DFT results

Within GGA-PBE, In1 P1 is found to have a longitudinal wave velocity of the polycrystalline aggregate of 4.712 km s⁻¹, a transverse wave speed cT in a polycrystalline solid of 2.620 km s⁻¹ and a Debye temperature ΘD from the average sound velocity of 291.6 K. Experimentally, it has a longitudinal speed of sound of 5.13 km/s, a transverse speed of sound of 3.08 km/s and a Debye temperature of 425 K (quoted as acoustic-phonon Debye temperature, approximate). ordered Hf0.75Ti0.25C (space group Pm-3m) was studied in GGA-PBEsol, where its longitudinal wave velocity of the polycrystalline aggregate equals 6.706 km s⁻¹, its transverse wave speed cT in a polycrystalline solid equals 4.084 km s⁻¹ and its Debye temperature ΘD from the average sound velocity equals 591.5 K. Within DFT-LDA, Cd1 O1 (space group Fm-3m) is found to have a longitudinal wave velocity of the polycrystalline aggregate of 5.221 km s⁻¹, a transverse wave speed cT in a polycrystalline solid of 2.457 km s⁻¹ and a Debye temperature ΘD from the average sound velocity of 354.3 K. Experiment gives Cd1 O1 (Fm-3m) a Debye temperature of 255 K (NaCl type, 298 K, diffraction, X-ray Debye-Waller factors). As1 O8 P1 Y2 (space group I-4m2) was studied in GGA-PBEsol, where its longitudinal wave velocity of the polycrystalline aggregate equals 6.962 km s⁻¹, its transverse wave speed cT in a polycrystalline solid equals 3.618 km s⁻¹ and its Debye temperature ΘD from the average sound velocity equals 519.4 K. Within GGA-PBEsol, Al1 Ta1 Ti1 W1 (space group F-43m) is found to have a longitudinal wave velocity of the polycrystalline aggregate of 4.832 km s⁻¹, a transverse wave speed cT in a polycrystalline solid of 2.259 km s⁻¹ and a Debye temperature ΘD from the average sound velocity of 300.7 K. Within GGA-PBEsol, ordered In0.5Al0.5N (space group R3m) (+1.5% biaxial strain in the (0001) plane) is found to have a longitudinal wave velocity of the polycrystalline aggregate of 6.797 km s⁻¹, a transverse wave speed cT in a polycrystalline solid of 3.730 km s⁻¹ and a Debye temperature ΘD from the average sound velocity of 523.9 K. Within GGA-PBEsol, Ag3 Cu1 I4 (space group P-43m) is found to have a longitudinal wave velocity of the polycrystalline aggregate of 2.858 km s⁻¹, a transverse wave speed cT in a polycrystalline solid of 1.171 km s⁻¹ and a Debye temperature ΘD from the average sound velocity of 125.0 K. Within GGA-PBEsol, zinc-blende HgSe (space group F-43m) is found to have a longitudinal wave velocity of the polycrystalline aggregate of 2.974 km s⁻¹, a transverse wave speed cT in a polycrystalline solid of 1.344 km s⁻¹ and a Debye temperature ΘD from the average sound velocity of 146.9 K. Experiment gives it a Debye temperature of 151 K (from elastic constants, 10 MHz pulse-echo elastic constants). Lu1 Ru2 Sn1 (space group Fm-3m) was studied in PET-OMAD-S (machine-learned potential), where its longitudinal wave velocity of the polycrystalline aggregate equals 4.646 km s⁻¹, its transverse wave speed cT in a polycrystalline solid equals 2.508 km s⁻¹ and its Debye temperature ΘD from the average sound velocity equals 325.3 K. ordered Zr0.75Ti0.25C (space group Pm-3m) was studied in GGA-PBEsol, where its longitudinal wave velocity of the polycrystalline aggregate equals 8.566 km s⁻¹, its transverse wave speed cT in a polycrystalline solid equals 5.178 km s⁻¹ and its Debye temperature ΘD from the average sound velocity equals 741.9 K. Nb2 Ta1 (space group Fd-3m) was studied in PET-MAD-S 1.6 (machine-learned potential), where its longitudinal wave velocity of the polycrystalline aggregate equals 4.438 km s⁻¹, its transverse wave speed cT in a polycrystalline solid equals 1.897 km s⁻¹ and its Debye temperature ΘD from the average sound velocity equals 241.9 K. RuSe2 (space group Pa-3) (at 6 GPa) was studied in PET-OMAD-S (machine-learned potential), where its longitudinal wave velocity of the polycrystalline aggregate equals 6.104 km s⁻¹, its transverse wave speed cT in a polycrystalline solid equals 3.566 km s⁻¹ and its Debye temperature ΘD from the average sound velocity equals 461.6 K.